{"formula": "K2CuH12S2O14 (P21/c, 62 atoms per cell, diffraction)", "source": "measured", "volume of the unit cell": "658.2 Å³, or 10.62 Å³ per atom"}
{"formula": "GeBi2Te4 (alloy, R-3m, hexagonal axes, Z = 3, 295 K, synchrotron X-ray powder diffraction)", "source": "measured", "volume of the unit cell": "670 Å³, or 31.90 Å³ per atom"}
{"formula": "SiC (R3m, hexagonal axes, 48 atoms per cell, diffraction)", "source": "measured", "volume of the unit cell": "497.6 Å³, or 10.37 Å³ per atom"}
{"formula": "Li2U3P2O15 (I41/amd, Z = 4, diffraction)", "source": "measured", "volume of the unit cell": "1266 Å³, or 14.39 Å³ per atom"}
{"formula": "Ca3Fe2Si3O12 (Ia-3d, 160 atoms per cell, 100 K, diffraction)", "source": "measured", "volume of the unit cell": "1750 Å³, or 10.94 Å³ per atom"}
{"formula": "AuSn (B8_1, P63/mmc, Z = 2)", "source": "measured", "volume of the unit cell": "89.34 Å³, or 22.34 Å³ per atom"}
{"formula": "C10H9I3N2 (P-1, Z = 2, 100 K, diffraction)", "source": "measured", "volume of the unit cell": "674.4 Å³, or 14.05 Å³ per atom"}
{"formula": "AgCrSe2 (R3m, hexagonal axes, Z = 3, powder X-ray diffraction)", "source": "measured", "volume of the unit cell": "248.9 Å³, or 20.74 Å³ per atom"}
{"formula": "Hf6Ni7Al16 (G phase, Mg6Cu16Si7 type, Fm-3m, Z = 4, nominal composition)", "source": "measured", "volume of the unit cell": "1728 Å³, or 14.90 Å³ per atom"}
{"formula": "EuP4HO12 (P-1, 36 atoms per cell, diffraction)", "source": "measured", "volume of the unit cell": "468.4 Å³, or 13.01 Å³ per atom"}
{"formula": "LiNbO3 (ferroelectric rhombohedral, R3c, hexagonal axes, Z = 6, hexagonal setting, X-ray powder diffraction)", "source": "measured", "volume of the unit cell": "318.3 Å³, or 10.61 Å³ per atom"}
{"formula": "UBe13 (Fm-3c, 112 atoms per cell, as cast)", "source": "measured", "volume of the unit cell": "1078 Å³, or 9.63 Å³ per atom"}
{"formula": "BiCuSeO (tetragonal ZrCuSiAs type, P4/nmm, Z = 2, 300 K, powder XRD)", "source": "measured", "volume of the unit cell": "136.8 Å³, or 17.10 Å³ per atom"}
{"formula": "Ge2Sb2Te5 (alloy, P-3m1, 9 atoms per cell)", "source": "measured", "volume of the unit cell": "265 Å³, or 29.44 Å³ per atom"}
{"formula": "SrGa4 (I4/mmm, Z = 2, 120 K, diffraction)", "source": "measured", "volume of the unit cell": "212.2 Å³, or 21.22 Å³ per atom"}
{"formula": "UNb2O7 (Cmcm, Z = 4, diffraction)", "source": "measured", "volume of the unit cell": "518.2 Å³, or 12.96 Å³ per atom"}
{"formula": "BaSnO3 (cubic perovskite, Pm-3m, Z = 1)", "source": "measured", "volume of the unit cell": "69.73 Å³, or 13.95 Å³ per atom"}
{"formula": "BaCu2Si2O7 (Pnma, 48 atoms per cell, diffraction)", "source": "measured", "volume of the unit cell": "620.7 Å³, or 12.93 Å³ per atom"}
{"formula": "UGa5Ni (P4/mmm, 7 atoms per cell, diffraction)", "source": "measured", "volume of the unit cell": "121.3 Å³, or 17.32 Å³ per atom"}
{"formula": "Eu3S4 (I-43d, 28 atoms per cell, single crystal, 300 K)", "source": "measured", "volume of the unit cell": "621.1 Å³, or 22.18 Å³ per atom"}
{"formula": "Sb2SeS2 (Pnma, Z = 4, 300 K, powder XRD)", "source": "measured", "volume of the unit cell": "509.2 Å³, or 25.46 Å³ per atom"}
{"formula": "CaCu2Si2 (I4/mmm, 10 atoms per cell, diffraction)", "source": "measured", "volume of the unit cell": "163.2 Å³, or 16.32 Å³ per atom"}
{"formula": "C5H9P2O6NS (P-1, Z = 2, 193 K, diffraction)", "source": "measured", "volume of the unit cell": "473.9 Å³, or 9.87 Å³ per atom"}
{"formula": "HfC (B1, Fm-3m, 8 atoms per cell)", "source": "measured", "volume of the unit cell": "100.4 Å³, or 12.55 Å³ per atom"}
{"formula": "MgAlB4 (P6/mmm, Z = 1, powder XRD)", "source": "measured", "volume of the unit cell": "54.14 Å³, or 9.02 Å³ per atom"}
{"formula": "CoSb2S2O4F12 (P-1, Z = 1, diffraction)", "source": "measured", "volume of the unit cell": "328.5 Å³, or 15.64 Å³ per atom"}
{"formula": "Ce2Ni7 (P63/mmc, Z = 4, diffraction)", "source": "measured", "volume of the unit cell": "517.4 Å³, or 14.37 Å³ per atom"}
{"formula": "CdAg (Pm-3m, Z = 1, X-ray powder photographs)", "source": "measured", "volume of the unit cell": "36.98 Å³, or 18.49 Å³ per atom"}
{"formula": "C9H10ClNO3 (Cc, Z = 4, 293 K, diffraction)", "source": "measured", "volume of the unit cell": "945.4 Å³, or 9.85 Å³ per atom"}
{"formula": "Cu3Pd (α', ordered Cu3Au type, Pm-3m, Z = 1)", "source": "measured", "volume of the unit cell": "49.11 Å³, or 12.28 Å³ per atom"}
{"formula": "RbH2PO4 (tetragonal (paraelectric, phase III), I-42d, Z = 4, 298 K)", "source": "measured", "volume of the unit cell": "425 Å³, or 13.28 Å³ per atom"}
{"formula": "LaNi5 (P6/mmm, Z = 1, diffraction)", "source": "measured", "volume of the unit cell": "85.46 Å³, or 14.24 Å³ per atom"}